Calculated properties

According to DFT-HSE06, trigonal Ta$_2$AuAgS$_4$ [P-3m1, trigonal] has a calculated SOC-corrected band gap of 0.00 eV.

According to r²SCAN+rVV10, P-3m1 CaMg2As2(0001) on P42/mnm GeO2(100) has a work of separation (WoS) of 0.829 J m-2, a shortest interatomic distance across the interface of 1.95 Å and an interfacial dipole of -2.35 eV.

At the r²SCAN+U level, Bi2NiO6 [Pnnm] shows a root mean square displacement (RMSD) of O along the crystallographic a axis at 298 K of 0.091 Å, an rms displacement of O along the b axis at 298 K of 0.077 Å and a u$_{rms}$ of O along c at 298 K of 0.085 Å.

At the DFT-r2SCAN level, monoclinic RuSnTe [P2$_1$/c, monoclinic] shows an electron m* at 6° relative to [10−1] of 0.63 m0, an electron m* at 2° relative to [101] of 0.65 m0 and an electron effective mass along the b axis of 1.8 m0.

According to r²SCAN with spin–orbit coupling, holes in Ba8Bi4OF2 [I4/mmm] (remark: The undoped crystal's own electrons and holes change the coefficient by 10 μV/K or more up to 10¹⁹ per cm³ at 300 K, up to 10¹⁹ at 600 K and up to 10²⁰ at 900 K, and the second set's often at heavier doping and lower temperature too. Those values hang on the gap, and on giving electrons and holes the same relaxation time. r2SCAN usually makes a gap too narrow. HSE06 gives these bands a gap of 0.38 eV) has a thermoelectric power at 300 K and a carrier density of 1e+18 cm⁻³ of 82 μV K⁻¹, a thermoelectric power at 300 K and a carrier density of 1e+19 cm⁻³ of 127 μV K⁻¹ and a thermoelectric power at 300 K and a carrier density of 1e+20 cm⁻³ of 52 μV K⁻¹.

According to r²SCAN+U, monoclinic Pu$_2$YK$_3$O$_9$ [C2, monoclinic] has an energy above the hull (EAH) of 47 meV/atom and a mass per unit volume of 5.99 g/cc.

At the DFT-r2SCAN level, RbAg2(CO3)2 [P-1] shows an electric field gradient V$_{zz}$ at C of 2.83 ×10²¹ V/m² and a (V$_{xx}$ − V$_{yy}$)/V$_{zz}$ at the C site of 0.29.

At the DFT-HSE06 level, O replacing F (O$_\text{F}$) in monoclinic AuLiF$_4$ [C2/c, monoclinic] (site 8f at 0.11 0.1 0.68) shows a (+/0) thermodynamic transition level above the valence band edge of 0.47 eV, a (+/0) thermodynamic transition level below the conduction band edge of 3.87 eV, a (0/-) thermodynamic transition level above the valence band edge of 3.81 eV and a (0/-) thermodynamic transition level below the conduction band edge of 0.53 eV.

According to revTPSS, DyVO4 [I41/amd] has a bulk elastic modulus of 135 GPa. Measurements on it find a bulk modulus of 118 GPa (powder, high-pressure X-ray diffraction in boron nitride).

According to PET-OMat-S (machine-learned potential), PbLaAgSeTe2 [Cmcm] has a volume of 31 Å³/atom.

At the DFT-r2SCAN level, β-BeLi$_2$SiO$_4$ (at 600 K) shows an a-axis κ$_{ph}$ within one 100 nm crystallite of 8.8 W m⁻¹ K⁻¹, a lattice contribution to the thermal conductivity along b within one grain of size 100 nm of 7.9 W m⁻¹ K⁻¹ and a κ$_L$ ∥ c (within one 100 nm grain) of 8.8 W m⁻¹ K⁻¹.

At the DFT-r2SCAN level, WMoFeB2 [Imm2] shows an elastic stiffness constant C$_{44}$ of 156 GPa, an elastic stiffness constant C$_{55}$ of 256 GPa and an elastic stiffness constant C$_{66}$ of 232 GPa.

According to DFT-r2SCAN, hexagonal Pu$_3$GeC [P6$_3$/mmc, hexagonal] has a D(E$_F$) with spin-orbit interaction of 1.14 per eV per atom.

At the r²SCAN+rVV10 level, Na₃ScNp₂Se₆ [C2/m, No. 12] shows a magnetic moment at the Sc site of 0.06 Bohr magnetons and a magnetic moment at the Np site of 3.69 Bohr magnetons.

According to GLLB-SC, lead-tin yellow type I (SnPb$_2$O$_4$) [P4$_2$/mbc, tetragonal] has a calculated E$_g$,dir − E$_g$ (GLLB-SC) of 0.06 eV.

According to SevenNet-0 (machine-learned potential), tetragonal Al$_5$P$_4$Sb [I-4, tetragonal] has a volume of 22 Å³/atom.

At the r²SCAN+U level, tetragonal CuK$_2$F$_4$ [I4/mmm, tetragonal] shows a net spin moment of 0.0 μB per atom.

According to r²SCAN+rVV10, trigonal Si$_3$N$_4$(10-10) grown on orthorhombic Ca$_3$AsN(100) has a work of separation (WoS) of 2.43 J m-2, a shortest interatomic distance across the interface of 1.66 Å and an interfacial dipole of 1.26 eV.

According to DFT-r2SCAN, tetragonal Ag$_4$CuMg$_3$ [I4/mmm, tetragonal] has an interband part of Im ε(ω) at a photon energy of 0.5 eV of 46, an interband part of Im ε(ω) at a photon energy of 0.75 eV of 17, an interband part of Im ε(ω) at a photon energy of 1 eV of 6.3, an interband part of Im ε(ω) at a photon energy of 1.25 eV of 3.4, an interband part of Im ε(ω) at a photon energy of 1.5 eV of 2.3 and an interband part of Im ε(ω) at a photon energy of 2 eV of 3.9.

At the DFT-r2SCAN level, orthorhombic PdSr$_2$Si$_3$ [Fmmm, orthorhombic] shows an average Bader volume of Sr of 19.2 Å³, an average Bader volume of Pd of 26.8 Å³ and an average Bader volume of Si of 24.6 Å³.

At the DFT-r2SCAN level, rhombohedral CuCo$_2$Y [R3m, rhombohedral] shows a spontaneous magnetization of 0.47 T and a spin polarisation P(E$_F$) of -5 %.

At the DFT-HSE06 level, P replacing Si adjacent to B replacing C (P$_\text{Si}$–B$_\text{C}$) in 3C-SiC shows a M$_{tot}$ (q = +1) of 1 Bohr magnetons and a M$_{tot}$ (q = 0) of 0 Bohr magnetons.

According to r²SCAN+rVV10, silicon magnesium oxynitride glass (Si$_{0.54}$Mg$_{0.46}$O$_{0.802}$N$_{0.492}$) (remark: a learned potential made the glass) has a dens. of 2.89 g/cc.

According to r²SCAN+rVV10, rhombohedral BiGdTe$_3$ [R3m, rhombohedral] has a ΔE to next VB (same spin) of 0.20 eV.

At the r²SCAN+rVV10 level, monolayer PtSe2 on Pb(111) shows an unrelaxed work of adhesion of 0.507 J m-2, an equilibrium interlayer distance d$_{eq}$ of 3.062 Å and a work function Φ of the contact of 3.907 eV.

According to DFT-r2SCAN, MgRuGa5 [P4/mmm] has a 4d orbital population per Ru atom (occupied states) of 7.6, a band center ε_4d − E$_F$ of occupied Ru states of -2.30 eV, a 4s orbital population per Ga atom (occupied states) of 1.1, a band center ε_4s − E$_F$ of occupied Ga states of -6.42 eV, a 4p orbital population per Ga atom (occupied states) of 2.1 and a band center ε_4p − E$_F$ of occupied Ga states of -3.78 eV.

According to DFT-PBEsol, the (1 1 0) surface of fluorite NpO$_2$ (3.8 Å film) has a maximum site-projected spin moment of 2.494 Bohr magnetons.

According to DFT-r2SCAN, monoclinic HoO$_2$H$_2$Cl [P2$_1$/m, monoclinic] has a temperature coefficient of the valence band edge at 300 K (fixed lattice) of 0.48 meV/K, a VBM ZPR (fixed lattice) of 233 meV and a VBM renormalization at 300 K without thermal expansion of 318 meV.

According to AM05, the (10-10) surface of Ba2LaAg6 [P6/mmm] (7.2 Å film) (remark: doubtful: it includes the strain energy of another functional's geometry) has a surface energy γ of 0.8 J m-2.

According to DD-r²SCANH, chalcopyrite MgGeP$_2$ has a calculated widest band gap in the vicinity of the Fermi level of 2.287 eV and a calculated energy gap between occupied and unoccupied states of 2.287 eV. As measured, MgGeP2 (sphalerite, F-43m) has a band gap of 2.0 eV.

According to DFT-r2SCAN, orthorhombic Ti$_4$GeSi$_7$ [I2$_1$2$_1$2$_1$, orthorhombic] (at 600 K) has a median MFP of heat-carrying phonons of 45 nm, a median v$_g$ (heat carriers) of 4.4 km s⁻¹ and a τ$_{median}$ of heat-conducting phonons of 7.4 ps.

At the DFT-r2SCAN level, tetragonal Ni$_5$GeSb [P4/mmm, tetragonal] shows an interband part of Im ε(ω) at a photon energy of 3 eV of 11 and an interband part of Im ε(ω) at a photon energy of 5 eV of 8.3.